First-principles data

HSE06+D3(BJ) gives rhombohedral arsenic tritelluride (-1.6% isotropic strain within the (0001) plane) a calculated band gap Eg of 0.21 eV. Experiment gives unstrained As2Te3 (C2/m) a band gap of 1.0 eV (298 K). hybrid DFT (HSE06) gives Zn₂Cr₅P₆O₂₄ (P-1) a calculated band gap Eg of 2.26 eV. OFR2 gives molybdenum mononitride (MoN) (P6₃/mmc) a calculated band gap Eg of 0.00 eV. Measurements on MoN (P63mc) find a band gap of 0 eV (a metal, no gap). hybrid DFT (HSE06) predicts that Cr₂CaBa₂F₁₄ (P2/c) has a calculated band gap Eg of 2.94 eV. LAK gives Bi₂CdSr₂ (Cmc2₁) (using the Sr₂CdSb₂ cell parameters) a calculated band gap Eg of 0.46 eV. DFT (r2SCAN) predicts that PdCs₂F₆ (Fm-3m) has a calculated band gap Eg of 2.71 eV. hybrid DFT (HSE06) gives In₃BNSb₃ (R3m) a calculated band gap Eg of 0.00 eV. r2SCAN+U gives V₄FeCuO₁₂ (C2) a calculated band gap Eg of 0.71 eV. hybrid DFT (HSE06) predicts that Na9Co2O7 (Pca21) has a calculated band gap Eg of 2.92 eV. hybrid DFT (HSE06) gives Pb₃Si₃N₈ (P-6) (-0.8% isotropic strain within the (0001) plane) a calculated band gap Eg of 1.38 eV. MS-PBEl gives AlGa₂B₂N₅ (Imm2) (under 4 GPa) a calculated band gap Eg of 3.25 eV. r2SCAN+rVV10 gives AlZnSbTe (P222₁) a calculated band gap Eg of 1.39 eV. GW (G0W0 from HSE06) predicts that H₂HgNCl (Pmma) (+1% strain along [010], no Poisson relaxation) has a calculated band gap Eg of 5.10 eV. hybrid DFT (HSE06) predicts that CoLa₄Cl₅ (C2/m) has a calculated band gap Eg of 0.49 eV. hybrid DFT (HSE06) gives rubidium calcium carbonate fluoride (RbCa(CO₃)F) (P-6m2) a calculated band gap Eg of 6.15 eV. DFT (PBEsol) gives LiSb₃O₄I₂ (Amm2) a calculated band gap Eg of 1.47 eV. hybrid DFT (HSE06) gives Mo₂ScTlO₈ (P-3m1) a calculated band gap Eg of 4.81 eV. rMGGAC gives WCuIrRh (I-4m2) a calculated band gap Eg of 0.00 eV. HISS+SOC predicts that CdZn3Se4 (P3m1) has a calculated band gap Eg of 2.16 eV. Measurements on CdZn3Se4 (alloy, F-43m) find a band gap of 2.46 eV (film, 15 K, photoluminescence). hybrid DFT (HSE06) gives Zn₄Be₃S₅Se₂ (R3m) a calculated band gap Eg of 3.80 eV. hybrid DFT (HSE06) predicts that Rb3PrPm2Te6 (C2/m) (remark: 4f levels left out) has a calculated band gap Eg of 1.91 eV. hybrid DFT (HSE06) gives Ni₄Pt₃PdMn₆ (P1) (remark: not the ground state) a calculated band gap Eg of 0.00 eV. hybrid DFT (HSE06) gives Ti3GeO8 (C222) a calculated band gap Eg of 3.96 eV. hybrid DFT (HSE06) gives Ag₃AsF₈ (C222) a calculated band gap Eg of 3.11 eV. DFT (r2SCAN) gives Ca3Pd2Au (Cmmm) a calculated band gap Eg of 0.00 eV. PBEsol+D3(BJ)+SOC gives CsZnAs (P-6m2) (on the lattice of CsZnP) a calculated band gap Eg of 0.29 eV. r2SCAN+D3(BJ) gives carbon ditelluride (CTe₂) (Pbcn) (under 1 GPa) a calculated band gap Eg of 0.60 eV. HSE06+D3(BJ) predicts that Pt₂TiS₃Se₃ (Cm) (-2.25% biaxial (001) strain at constant perpendicular cell length) has a calculated band gap Eg of 1.06 eV. DD-r2SCANH gives strontium nitride fluoride (Sr₂NF) (R-3m) (using the Ba₂NF cell parameters) a calculated band gap Eg of 2.79 eV. hybrid DFT (HSE06) gives YRa₂O₃Cl (P4/nmm) a calculated band gap Eg of 4.82 eV. hybrid DFT (HSE06) gives GaAuGe (F-43m) a calculated band gap Eg of 0.00 eV. r2SCAN+U gives CaBiPuO6 (P-31c) a calculated band gap Eg of 1.97 eV.